DFT results

Crystal  Space group  Method  Remark  Result  expt.
rhombohedral Ba₃Sc₄O₉  R3̄m  DFT-r2SCAN  has imaginary modes  electronic permittivity 4.33; refractive index 2.08; birefringence 0.060; reflectance below the gap 0.123; electronic polarisability 28.9 Å³ per formula unit; highest polar longitudinal frequency 728 cm-1  -
Sr2MnHfO6  C2/m  r2SCAN+U and HSE06  -  electronic permittivity 4.90; ionic permittivity 20.6; refractive index 2.21; birefringence 0.006; reflectance below the gap 0.142; electronic polarisability 16.5 Å³ per formula unit  -
tetragonal DyBi₂O₄I  P4/mmm  DFT-HSE06  -  electronic permittivity 5.68; refractive index 2.38; birefringence 0.180; reflectance below the gap 0.167; electronic polarisability 21.5 Å³ per formula unit  -
La2Bi4O9  C2  r2SCANh  -  electronic permittivity 5.18; lowest optical vibration at Γ 60 cm⁻¹; highest vibration at Γ, with the longitudinal shift 618 cm⁻¹  -
Y3RuO7  C2221  r2SCAN and HSE06  -  electronic permittivity 4.98; ionic permittivity 21.2; refractive index 2.23; birefringence 0.026; reflectance below the gap 0.145; electronic polarisability 19.3 Å³ per formula unit  -
MnC10O2N8H8  P-1  DFT-HSE06  -  electronic permittivity 3.01; refractive index 1.74; birefringence 0.548; reflectance below the gap 0.072; electronic polarisability 29.6 Å³ per formula unit  -
cubic GaAl₃As₄  P4̄3m  DFT-r2SCAN  -  electronic permittivity 8.95; ionic permittivity 2.02; refractive index 2.99; birefringence 0.000; reflectance below the gap 0.249; electronic polarisability 31.7 Å³ per formula unit  Al0.75Ga0.25As (alloy, F-43m): refractive index 3.027 (film, at 1550 nm, m-line grating coupling)
Rb2CuCl4·2H2O  P42/mnm  DFT-HSE06  -  electronic permittivity 2.64; refractive index 1.63; birefringence 0.014; reflectance below the gap 0.057; electronic polarisability 19.7 Å³ per formula unit  refractive index 1.648 (at 589 nm, in the basal plane, grain immersion in white light)
monoclinic KLi₂(OH)₃  P2₁/m  r2SCAN and r2SCAN+rVV10  -  electronic permittivity 2.41; ionic permittivity 5.25; refractive index 1.55; birefringence 0.028; reflectance below the gap 0.047; electronic polarisability 6.32 Å³ per formula unit  -
BaPtTeO6  P312  DFT-HSE06  -  electronic permittivity 3.77; refractive index 1.94; birefringence 0.301; reflectance below the gap 0.103; electronic polarisability 16.0 Å³ per formula unit  -
orthorhombic perovskite KMnF₃  Pnma  DFT-HSE06  -  electronic permittivity 2.16; refractive index 1.47; birefringence 0.002; reflectance below the gap 0.036; electronic polarisability 4.89 Å³ per formula unit  KMnF3 (cubic, Pm-3m): electronic permittivity 2.1 (300 K, infrared reflection), refractive index 1.4464 (at 605 nm, 298 K)
triclinic FeAl₂SnO₆  P1  DFT-HSE06  -  electronic permittivity 3.69; refractive index 1.92; birefringence 0.059; reflectance below the gap 0.099; electronic polarisability 11.2 Å³ per formula unit  -
tetragonal Zn₅SeS₄  I4̄m2  DFT-HSE06  -  electronic permittivity 5.31; refractive index 2.30; birefringence 0.001; reflectance below the gap 0.156; electronic polarisability 28.4 Å³ per formula unit  -
X2-Lu₂SiO₅  C2/c  DFT-r2SCAN  -  electronic permittivity 3.36; ionic permittivity 7.43; refractive index 1.83; birefringence 0.026; reflectance below the gap 0.086; electronic polarisability 10.8 Å³ per formula unit  refractive index 1.82 (298 K, Ce-activated)
AgMgCo2F8  Amm2  r2SCAN+U and HSE06  -  electronic permittivity 4.10; ionic permittivity 3.73; refractive index 2.02; birefringence 1.011; reflectance below the gap 0.115; electronic polarisability 17.7 Å³ per formula unit  -
tetragonal Sr₃Cu₂Sc₂O₅S₂  I4/mmm  DFT-HSE06  -  electronic permittivity 4.73; refractive index 2.17; birefringence 0.103; reflectance below the gap 0.137; electronic polarisability 28.4 Å³ per formula unit  -
orthorhombic Mg₅ZnN₄  Pmmn  DFT-HSE06  -  electronic permittivity 5.01; refractive index 2.24; birefringence 0.097; reflectance below the gap 0.146; electronic polarisability 16.6 Å³ per formula unit  -
rhombohedral In₆TeO₁₂  R3̄  DFT-HSE06  -  electronic permittivity 4.07; refractive index 2.02; birefringence 0.022; reflectance below the gap 0.114; electronic polarisability 28.2 Å³ per formula unit  -
CdBeO2  I-42d  DFT-HSE06  -  electronic permittivity 3.96; refractive index 1.99; birefringence 0.025; reflectance below the gap 0.110; electronic polarisability 4.91 Å³ per formula unit  -
Li5GaS4  P21/m  DFT-HSE06  -  electronic permittivity 4.17; refractive index 2.04; birefringence 0.043; reflectance below the gap 0.117; electronic polarisability 20.6 Å³ per formula unit  -
monoclinic BaAg₂NiF₆  P2₁/c  r2SCAN+U and HSE06  -  electronic permittivity 2.59; ionic permittivity 10.2; refractive index 1.61; birefringence 0.023; reflectance below the gap 0.054; electronic polarisability 12.6 Å³ per formula unit  -
triclinic KAlH₄P₄O₁₄  P1̄  r2SCAN and r2SCAN+rVV10  -  electronic permittivity 2.42; ionic permittivity 2.86; refractive index 1.55; birefringence 0.051; reflectance below the gap 0.047; electronic polarisability 20.0 Å³ per formula unit  -
trigonal BaTaNbS₆  P3  DFT-HSE06  -  electronic permittivity 7.58; refractive index 2.75; birefringence 0.580; reflectance below the gap 0.218; electronic polarisability 35.9 Å³ per formula unit  -
Ruddlesden–Popper Ba₃Zr₂O₇  -  DFT-r2SCAN  -  electronic permittivity 4.27; ionic permittivity 33.8; refractive index 2.07; birefringence 0.015; reflectance below the gap 0.121; electronic polarisability 24.0 Å³ per formula unit  -